{"formula": "BeHg3TeS3", "sg": "#160", "case": "under uniaxial strain of -1.6% in the [1-100] direction", "xc": "HSE06", "unit-cell parameter a [Å]": 8.060, "lattice parameter c [Å]": 10.35, "density [g/cm³]": 7.059, "average nearest-neighbor distance [Å]": 2.307, "minimum first-shell distance around Hg [Å]": 2.483, "longest Hg bond length in the first coordination shell [Å]": 2.739}
{"formula": "TaAu4", "sg": "#139", "case": "Nb substituting for Ta, site fraction 1/5", "xc": "r2SCAN", "unit-cell parameter a [Å]": 2.927, "lattice parameter c [Å]": 20.41, "mean dopant-site bond length (CN = 12) [Å]": 2.883, "volume change per atom [%]": 0.039}
{"formula": "Sc8Ge4S", "sg": "R-3m", "case": "at 5 GPa", "xc": "PBEsol", "unit-cell parameter a [Å]": 6.811, "lattice parameter c [Å]": 19.15, "density [g/cm³]": 4.418, "average nearest-neighbor distance [Å]": 2.556, "⟨d⟩ from the S site to its 6 NNs [Å]": 2.439}
{"formula": "ZrSnS3", "sg": "#62", "xc": "PBE", "unit-cell parameter a [Å]": 9.583, "cell length b [Å]": 3.751, "lattice parameter c [Å]": 14.179, "lab value": "a = 9.188, b = 3.717, c = 13.839 Å (295 K, diffraction, on the paper's own axes)"}
{"formula": "Ga3Al4P6As", "sg": "#160", "case": "(0001) biaxial strain, ε = +3.6%", "xc": "HSE06", "unit-cell parameter a [Å]": 4.020, "lattice parameter c [Å]": 65.55, "density [g/cm³]": 3.139, "average nearest-neighbor distance [Å]": 2.381, "minimum first-shell distance around As [Å]": 2.455, "longest As bond length in the first coordination shell [Å]": 2.461}
{"formula": "Zr3PdAu2Zn3", "sg": "#189", "xc": "PBEsol", "unit-cell parameter a [Å]": 7.434, "lattice parameter c [Å]": 3.249, "density [g/cm³]": 10.36, "average nearest-neighbor distance [Å]": 2.705, "shortest interatomic distance [Å]": 2.639}
{"formula": "6R-TaS2", "sg": "R3m", "case": "Pt substituting for Ta (site 1 of 2), 1 in 8", "xc": "r2SCAN+D3(BJ)", "unit-cell parameter a [Å]": 3.354, "lattice parameter c [Å]": 35.55, "mean dopant-site bond length (CN = 6) [Å]": 2.448, "volume change per atom [%]": -0.006}
{"formula": "RbNaLi2S2", "sg": "#99", "xc": "r2SCAN", "unit-cell parameter a [Å]": 4.138, "lattice parameter c [Å]": 7.660, "density [g/cm³]": 2.360, "average nearest-neighbor distance [Å]": 2.659}
{"formula": "tungsten(IV) chloride", "sg": "#12", "xc": "r2SCAN+D4", "unit-cell parameter a [Å]": 11.879, "cell length b [Å]": 6.446, "lattice parameter c [Å]": 8.147, "beta [degrees]": 131.09, "lab value": "a = 11.782, b = 6.475, c = 8.062 Å (single crystal, single-crystal X-ray diffraction, on the paper's own axes)"}
{"formula": "InAl3SbAs3", "sg": "#6", "xc": "r2SCAN", "unit-cell parameter a [Å]": 6.867, "cell length b [Å]": 4.160, "lattice parameter c [Å]": 7.211, "density [g/cm³]": 4.371, "average nearest-neighbor distance [Å]": 2.502, "angle between the a and c axes of the conventional cell [degrees]": 90.01}
{"formula": "Zr3SeS", "sg": "#63", "xc": "r2SCAN", "unit-cell parameter a [Å]": 5.072, "cell length b [Å]": 16.30, "lattice parameter c [Å]": 5.079, "density [g/cm³]": 6.085, "average nearest-neighbor distance [Å]": 2.670}
{"formula": "W3TaB4", "sg": "Amm2", "case": "+3% biaxial strain in the (100) plane", "xc": "r2SCAN", "unit-cell parameter a [Å]": 6.079, "cell length b [Å]": 3.291, "lattice parameter c [Å]": 8.783, "density [g/cm³]": 14.66, "average nearest-neighbor distance [Å]": 2.095, "minimum first-shell distance around W [Å]": 2.342}